Computed values

compound & symmetry & case & expt. & functional & remark & cell volume per atom [Å^3/atom] \\
\hline
PdNaCsAs$_2$ & Cmcm & - & - & r2SCAN+rVV10 & - & 26.6 \\
La$_2$PbI$_8$ & C2/m & - & - & r2SCAN+rVV10 & - & 41.2 \\
C6ON4Se4 & Cm & - & - & HSE06+D3 & - & 15.6 \\
CaLa2ThN4 & I4/mmm & - & - & r2SCAN meta-GGA & - & 17.8 \\
ordered RbCl$_{0.25}$Br$_{0.75}$ & Pm-3m & under uniaxial strain of -1.2% in the [110] direction & - & GGA-PBEsol & - & 38.8 \\
Sc$_2$Te$_3$ & C2/m & - & Sc2Te3 (Fddd): volume = 29.41 Å³/atom (298 K, diffraction) & r2SCAN+rVV10 & - & 29.7 \\
A15 AuZr$_3$ & - & (111) biaxial strain, ε = +1.5% & unstrained AuZr3 (Pm-3n): volume = 20.64 Å³/atom (diffraction) & PET-OMat-S (machine-learned potential) & - & 21.5 \\
LiO4Cl & I-42m & - & LiO4Cl (Pnma): volume = 12.05 Å³/atom (diffraction) & HSE06 hybrid DFT & doubtful: it relaxed to a cell whose proportions differ from the given one's by over 8% & 12.6 \\
Sr$_3$Ge$_2$O$_7$ & I4/mmm & - & - & rigid-ion Morse (force field) & - & 12.4 \\
Cu3Au2Ge & Cmmm & - & - & r2SCAN meta-GGA & - & 14.3 \\
Mn5W4 & P-3m1 & - & - & GGA-PBEsol & - & 13.0 \\
B4C & Cm & - & - & r2SCAN+rVV10 & - & 7.2 \\
PbAg$_2$SiO$_4$ & I-4 & pressurized to 8 GPa & - & PET-MAD-S 1.6 (machine-learned potential) & - & 13.4 \\
Al$_3$Cu$_2$Y & P6/mmm & - & - & r2SCAN meta-GGA & - & 16.4 \\
Ni5O8 & R-3m & - & - & r2SCAN+U & - & 10.2 \\
InPd$_5$Zr$_4$ & P4/mmm & - & - & r2SCAN+SOC & - & 18.5 \\
Sn$_2$InRu & I4/mmm & spin-unpolarized & - & r2SCAN meta-GGA & - & 22.9 \\
MoSrPO$_2$ & P4/mmm & pressurized to 8 GPa & - & r2SCAN meta-GGA & - & 14.9 \\
ordered Ga$_{0.2}$Al$_{0.8}$ & P-3m1 & - & - & r2SCAN meta-GGA & - & 16.3 \\
Zr$_5$Mg$_3$ & Pmm2 & - & - & r2SCAN meta-GGA & - & 23.0 \\
Ir$_{10}$CrTa & C2/m & - & - & SevenNet-0 (machine-learned potential) & - & 14.7 \\
RuMgO$_4$ & P2$_1$/c & - & - & r2SCAN meta-GGA & - & 10.7 \\
In$_4$Sr$_3$ & Immm & - & - & PET-OMAD-S (machine-learned potential) & - & 32.3 \\
Ru$_2$CeB$_2$ & Fddd & - & Ru2CeB2 (F222): volume = 14.73 Å³/atom (diffraction) & r2SCAN meta-GGA & - & 14.7 \\
AmCrBa$_2$O$_6$ & Fm-3m & - & - & r2SCAN+U & - & 14.1 \\
PdCu4 & I4/m & +1.5% uniaxial strain along [001] & unstrained PdCu4 (P42/m): volume = 12.44 Å³/atom (diffraction) & MEAM (force field) & - & 12.0 \\
ordered Hg$_{0.8}$Zn$_{0.2}$S$_{0.4}$Te$_{0.6}$ & R3m & - & - & PET-MAD-S 1.6 (machine-learned potential) & - & 30.2 \\
Pb$_4$CGe$_3$ & P-4m2 & (001) biaxial strain, ε = +1.5% & - & vdW-DF3-opt2 & - & 28.8 \\
B$_3$P$_2$As & Pmm2 & pressurized to 8 GPa & - & PET-OMat-S (machine-learned potential) & - & 11.8 \\
C15 Cr$_2$Ta & - & under uniaxial strain of -1% in the [111] direction & unstrained Cr2Ta (P63/mmc): volume = 14.11 Å³/atom (diffraction) & BEEF-vdW & - & 13.8 \\
CsCl-type CoTi & - & (110) biaxial strain, ε = +1% & - & DFT-LDA & doubtful & 12.3 \\
Ni$_8$LaP$_2$ & C2/m & - & - & r2SCAN meta-GGA & - & 12.5 \\